Simulation summary

r²SCAN+U+rVV10 gives lithium manganese(III) oxide in Pnma, orthorhombic a mean atomic volume of 9.0 A^3/atom. In experiments on LiMnO2 (Pmmn), the volume is 9.26 Å³/atom (diffraction).
DFT-r2SCAN gives Ti<sub>5</sub>Ga<sub>4</sub> in P6<sub>3</sub>/mcm, hexagonal (remark: the magnetic order is undecided) a max. atomic moment of 0.65 μB, a net magnetization of 0.20 T, an abs((N_↑ − N_↓)/(N_↑ + N_↓)) at E<sub>F</sub> of 0.0 % and an energy gain of the FM state over the most stable alternative spin configuration of 0.0 meV per magnetic atom.
r²SCAN+U gives Cu2CoCrO4 in P-3m1 a net magnetic moment μ of 0.00 Bohr magnetons per atom.
DFT-r2SCAN gives CuZn<sub>5</sub> in Cmmm, orthorhombic an E<sub>f</sub> of -0.01 eV/atom.
DFT-r2SCAN predicts that Pt<sub>5</sub>PbGe in I4mm, tetragonal has a theoretical density of 17.46 g/cm3, an energy relative to competing phases of 93 meV/atom, a cohesive energy E<sub>c</sub> of 5.19 eV/atom and an electronic DOS g(E<sub>F</sub>) of 0.55 per eV per atom.
DFT-r2SCAN predicts that NaMoO<sub>3</sub> in Pnma, orthorhombic has a photon-energy span of the optically clear window above the lowest-lying plasmon mode of 1.27 eV, an energy width of the hyperbolic regime of 0.00 eV, a metric chroma (C*) of 78, a L* value of 62, a CIE a* of 53 and a b* component in CIE L*a*b* color space of 58.
DFT-r2SCAN predicts that ScNbVB6 in P-6m2 has a theoretical density of 5.22 g/cm3, a cohesive energy E<sub>c</sub> of 6.66 eV/atom and an electronic DOS g(E<sub>F</sub>) of 0.22 per eV per atom.
DFT-r2SCAN predicts that Y<sub>3</sub>BPI in P3m1, trigonal (remark: the magnetic order is undecided) has a max. atomic moment of 0.34 μB, a net magnetization of 0.00 T, an abs((N_↑ − N_↓)/(N_↑ + N_↓)) at E<sub>F</sub> of 0.0 % and an energy gain of the FM state over the most stable alternative spin configuration of -1 meV per magnetic atom.
r²SCAN+rVV10 gives LiCrS2 in Pnnm a max. atomic moment of 2.68 μB, a net magnetization of 0.00 T and an energy gain of the FM state over the most stable alternative spin configuration of -15.3 meV per magnetic atom. Measurements on LiCrS2 (P-3m1) find an ordered moment of 2.26 μB (for Cr, powder neutron diffraction).
DFT-r2SCAN gives B2 ScCd in Pm-3m a bulk elastic modulus of 74 GPa.
MACE-MPA-0 (machine-learned potential) predicts that ordered RuGe<sub>0.5</sub>Si<sub>0.5</sub> in P4/mmm, tetragonal has a bulk elastic modulus of 286 GPa.
DFT (LDA) predicts that LiBaBi in P6<sub>3</sub>/mmc, hexagonal has a min. optical phonon freq. at Γ (imag. as negative) of 55.04 cm-1.
DFT-HSE06 gives LiGeIrO<sub>4</sub> in Imma, orthorhombic a calculated VBM–CBM gap of 3.82 eV.
r²SCAN+rVV10 gives tellurium chloride pentafluoride in P1, triclinic a mean atomic volume of 16.9 A^3/atom.
DFT-r2SCAN gives LiZr<sub>2</sub>N<sub>3</sub> in C2/m, monoclinic an energy relative to competing phases of -31 meV/atom.
DFT (LDA) gives AlBN<sub>2</sub> in Cm, monoclinic (+1% biaxial strain in the (001) plane) a calculated minimum direct energy gap of 3.404 eV.
r²SCAN+rVV10 predicts that Ba<sub>2</sub>BiSbBr<sub>2</sub> in P-4m2, tetragonal has a net magnetic moment μ of 0.00 Bohr magnetons per atom.
DFT-PBEsol predicts that RuAl<sub>2</sub> in P4/mmm, tetragonal has a room-temperature resistivity of 7.7 μΩ-cm.
DFT-PBEsol predicts that ScZnGeP in P4/nmm, tetragonal has a mean atomic volume of 16.0 A^3/atom.
PET-OMat-S (machine-learned potential) gives Al2AsSb in P-4m2 (+1% biaxial strain in the (001) plane) a min. optical phonon freq. at Γ (imag. as negative) of 78.66 cm-1.
DFT-PBEsol predicts that CaCd in R-3m, rhombohedral has a bulk elastic modulus of 36 GPa.
SevenNet-0 (machine-learned potential) gives ordered Ga<sub>0.5</sub>Al<sub>0.5</sub>N in P3m1, trigonal an elastic stiffness coefficient c<sub>44</sub> of 89.29 GPa, a Voigt-Reuss-Hill Poisson ratio ν<sub>VRH</sub> of 0.282, a Vickers hardness H<sub>V</sub> from an empirical formula of 14.67 GPa, a polycrystalline longitudinal sound velocity of 8.304 km/s, a transverse elastic wave velocity in the polycrystal of 4.576 km/s and a Debye temperature Θ<sub>D</sub> from the average sound velocity of 679.4 K.
VASP (PBE) predicts that 1.1 µm of AlGaAs2, doped to 1e15 cm⁻³ has a V<sub>BR</sub> of 35.8 V, a log10 tunneling leakage at breakdown of -9.24 A/cm² and a field at which the hole impact ionization coefficient reaches 10⁴ cm⁻¹ of 0.347 MV/cm.
r²SCAN+rVV10 gives YBiTe4 in P4/nmm a net magnetic moment μ of 0.00 Bohr magnetons per atom.
DFT-r2SCAN predicts that Ti in P6/mmm has a bulk resistivity × MFP, basal plane of 18.75 10⁻¹⁶ Ω m² and a ρ<sub>0λ</sub> along c of 21.21 10⁻¹⁶ Ω m².
VASP (PBE+U) predicts that the Ba defect in Ga<sub>26</sub>In<sub>10</sub>N<sub>36</sub> (layer thickness 25 nm) has a defect level position above E<sub>v</sub> of 1.030 eV, an electron capture barrier ΔE<sub>b</sub> of 0.324 eV, a base-10 logarithm of the SRH lifetime τ<sub>SRH</sub> of -5.82 s and an internal quantum efficiency (IQE) at a current density of 1000 A/cm² of 62.8 %.
DFT-r2SCAN gives BaSn<sub>2</sub> in P-3m1, trigonal a mean atomic volume of 35.9 A^3/atom. When it is measured, the volume is 34.65 Å³/atom (293 K, diffraction).
DFT-PBEsol predicts that Mg2SnSiN4 in Pm has a mean atomic volume of 12.3 A^3/atom.
PBE0 predicts that BeSiO<sub>3</sub> in Aem2, orthorhombic has a net magnetic moment μ of 0.00 Bohr magnetons per atom.
DFT-HSE06 predicts that K<sub>2</sub>MnS<sub>2</sub> in Ibam, orthorhombic has a max. atomic moment of 4.24 μB, a net magnetization of 0.00 T and an energy gain of the FM state over the most stable alternative spin configuration of -139 meV per magnetic atom. In the lab, it shows an ordered moment of 2.279 μB (orthorhombic K2MnS2 type, single crystal, for Mn, 4 K, single-crystal neutron diffraction).
HSEsol predicts that cubic cesium lead bromide in Pm-3m, cubic has a calculated VBM–CBM gap of 2.02 eV.
DFT-PBEsol predicts that PtCu<sub>2</sub> (001) in I4/mmm, tetragonal (14.7 Å film) has an electronic DOS in a window of about ±0.2 eV centered on the Fermi energy of 0.403 states/eV per atom.